Computed values

- Y3Ir2AgIn3 in P-62m: revTPSS volume per atom 21.3 Å^3/atom
- CsCl-type FeRh: TM volume per atom 13.2 Å^3/atom [lab value: volume 13.41 Å³/atom (diffraction)]
- pyrochroite MnO$_{2}$H$_{2}$: r²SCAN+U volume per atom 9.0 Å^3/atom [lab value: volume 8.20 Å³/atom (300 K, diffraction)]
- orthorhombic CeCmBr$_{6}$ in Amm2, orthorhombic: r²SCAN+rVV10 volume per atom 29.8 Å^3/atom